{"formula": "Be15Cu2Ti2", "sg": "R-3m", "xc": "the RPA on the volume (on r2SCAN's orbitals)", "V_0 (RPA) [A^3/atom]": 9.18}
{"formula": "Zn17Y2", "sg": "R-3m", "xc": "the RPA on the volume (on r2SCAN's orbitals)", "V_0 (RPA) [A^3/atom]": 15.81, "experiment": "volume 16.07 Å³/atom (diffraction)"}